Simulation summary

compound, space group, case, theory, remark, result, measured
ScAm3O6, R-3, -, hybrid DFT (HSE06), -, calculated minimum direct band gap 2.63 eV, -
Ni2FeTi3(PO4)6, R3, -, hybrid DFT (HSE06), -, calculated minimum direct band gap 0.97 eV, -
Rb4CaCl6, R-3c, -, hybrid DFT (HSE06), -, calculated minimum direct band gap 6.45 eV; calculated electronic band gap Eg with SOC included 6.41 eV, -
Rb3TlO2, Pmmn, -, hybrid DFT (HSE06), -, calculated minimum direct band gap 1.71 eV; calculated electronic band gap Eg with SOC included 1.66 eV; calculated direct band gap with SOC 1.74 eV, -
GdAuSe2, P-42_1m, -, DFT (r2SCAN), -, calculated minimum direct band gap 0.62 eV; calculated electronic band gap Eg with SOC included 0.61 eV, -
SbTeI, C2/m, lattice parameters and atomic positions from r2SCAN+rVV10, B3LYP, it relaxed far from the starting structure, calculated minimum direct band gap 2.01 eV, -
HfW2O8, C2/c, -, r²SCANh, -, calculated minimum direct band gap 4.61 eV; calculated electronic band gap Eg with SOC included 4.49 eV; ρ 7.84 g/cm³; energy above the lowest-energy combination of other phases 25 meV atom⁻¹, -
RaNpS3, Pnma, -, r²SCAN+rVV10, -, calculated minimum direct band gap 0.76 eV; calculated electronic band gap Eg with SOC included 0.61 eV, -
Li2SiO3, Cmc2_1, with r2SCAN cell and atomic positions, r²SCAN0, -, calculated minimum direct band gap 8.66 eV, -
In2Si2O7, P2_1/c, -, r²SCANh, -, calculated minimum direct band gap 4.34 eV; ρ 5.10 g/cm³; energy above the lowest-energy combination of other phases 57 meV atom⁻¹, "In2Si2O7 (C2/m): density = 5112 kg/m³, or 5.112 g/cm³"
BaNbF7, P2_1/m, -, hybrid DFT (HSE06), -, calculated minimum direct band gap 7.03 eV; calculated electronic band gap Eg with SOC included 6.96 eV, -
K2MoI4O14, C2/c, -, DFT (r2SCAN), -, calculated minimum direct band gap 3.51 eV; calculated electronic band gap Eg with SOC included 3.42 eV, -
Li2Ga3SbO8, R-3m, -, hybrid DFT (HSE06), -, calculated minimum direct band gap 4.78 eV; calculated electronic band gap Eg with SOC included 4.72 eV; calculated direct band gap with SOC 4.78 eV, -
LiBa2Ge3, Fddd, -, DFT (r2SCAN), -, calculated minimum direct band gap 0.22 eV, -
MnSe, P4/nmm, -, hybrid DFT (HSE06), -, calculated minimum direct band gap 3.01 eV, MnSe (F-43m): band gap = 3.4 eV (film)
ZnC2H6, P2_1/c, -, r²SCAN+rVV10, -, calculated minimum direct band gap 4.85 eV, -
EuMoO4Cl, P-1, -, hybrid DFT (HSE06), -, calculated minimum direct band gap 2.11 eV, -
Rb2Tl2PbO6, C2/m, -, hybrid DFT (HSE06), -, calculated minimum direct band gap 2.17 eV, -
RbCuPaTe3, Cmcm, -, hybrid DFT (HSE06), -, calculated minimum direct band gap 1.89 eV, -
BaHo2CuO5, Pnma, -, HSE06+D3, 4f levels left out, calculated minimum direct band gap 3.80 eV, -
BeGa2Te2, I4_1/amd, -, r²SCAN+rVV10, -, calculated minimum direct band gap 1.59 eV, -
Na2CuSiS4, I-4, -, hybrid DFT (HSE06), -, calculated minimum direct band gap 1.84 eV, -
Ca4Mg4Ru3H22, P-43m, -, hybrid DFT (HSE06), -, calculated minimum direct band gap 3.89 eV; calculated electronic band gap Eg with SOC included 3.85 eV, -
KNa2GaO3, Pnma, -, hybrid DFT (HSE06), -, calculated minimum direct band gap 4.31 eV; calculated electronic band gap Eg with SOC included 4.31 eV, -